1. KRuO3 (space group #221): HSE06 calculated E_gap 1.41 eV
2. L10 NiCu (space group P4/mmm), -2.4% biaxial strain in the (001) plane, other dimensions held: GGA-PBEsol (remark: doubtful) density of states within about 0.2 eV of the Fermi energy 1.038 states/eV per atom
3. half-Heusler ScNiSb (space group F-43m), -1.2% uniaxial strain along [001]: PET-OMat-S+D3(BJ) (machine-learned potential) atomic volume 18.1 Å3/atom
4. hcp scandium, uniaxial strain ε = -4.5% along [0001]: PW91 density of states within about 0.2 eV of the Fermi energy 1.808 states/eV per atom, mean Fermi speed 2.641 10⁵ m/s, Drude plasma energy ħω_p averaged over directions 4.096 eV, intraband plasma frequency ωp (E ∥ ab) 3.355 eV, Drude ħω_p (c-axis component) 5.275 eV, (ρλ)_avg over directions 8.721 10⁻¹⁶ Ω m²
5. K2Zr3O7 (space group #11): HSE06 calculated E_gap 5.99 eV
6. Rb2MnCl5 (space group #36): r2SCAN+U total magnetic moment per atom 0.50 μB per atom
7. InTe (space group P-3m1): r2SCAN+rVV10 mass density 5.63 g/cm³, formation energy ΔEcp relative to the most competing phases -36 meV per atom, crystal binding energy relative to isolated atoms 3.01 eV/atom [experiment: InTe (I4/mcm): density 6.29 g/cm³ (298 K)]
8. BaCuFeS3 (space group C2/m): r²SCAN mass density 4.41 g/cm³, formation energy ΔEcp relative to the most competing phases -23 meV per atom, crystal binding energy relative to isolated atoms 4.43 eV/atom
9. scandium fluoride (ScF3) (space group #164): r²SCAN bulk modulus 111 GPa [experiment: ScF3 (Pm-3m): bulk modulus 60 GPa (powder, high-pressure diffraction in silicone oil)]
10. SrCuF4 (space group #140): r²SCAN mass density 4.45 g/cm³, formation energy ΔEcp relative to the most competing phases -11 meV per atom, crystal binding energy relative to isolated atoms 4.59 eV/atom
11. RbOs2S6 (space group #227): MACE-MPA-0 (machine-learned potential) lowest zone-centre optic mode frequency (negative when imaginary) -103.7 1/cm
12. Li4Zn4P3N (space group #215): GGA-PBEsol (remark: doubtful: the gap is so narrow that the bands may be inverted) hole effective mass mh* harmonically averaged over directions 0.168 mₑ
13. VMoN2 (space group #25): PET-OMat-S (machine-learned potential) (remark: without LO-TO splitting) ω_max(Γ) 612 1/cm
14. rutile ruthenium dioxide, at 6 GPa: GGA-PBEsol density of states within about 0.2 eV of the Fermi energy 0.540 states/eV per atom, Drude plasma energy ħω_p averaged over directions 3.710 eV, intraband plasma frequency ωp (E ∥ ab) 3.714 eV, Drude ħω_p (c-axis component) 3.702 eV, (ρλ)_avg over directions 11.56 10⁻¹⁶ Ω m², basal-plane ρλ 11.79 10⁻¹⁶ Ω m² [experiment: RuO2 (P42/mnm): plasma energy 3.16 eV (in the basal plane, for light polarised along a, at 10 K and at room temperature, from optical reflectivity, on a single crystal); RuO2 (P42/mnm) at ambient pressure: plasma energy 5.22 eV (Drude term of Drude-Lorentz fit, bulk)]
15. MgNiN (space group P-6m2): r2SCAN+rVV10, for the best-conducting or the mean polarisation photon energy at which the interband ε2 reaches 1 for the best-conducting or the mean polarization 0.52 eV, first plasmon energy Ep (best-conducting or mean polarisation) 7.10 eV
16. NiSn (space group #194): GGA-PBE formation energy ΔEcp relative to the most competing phases -14 meV per atom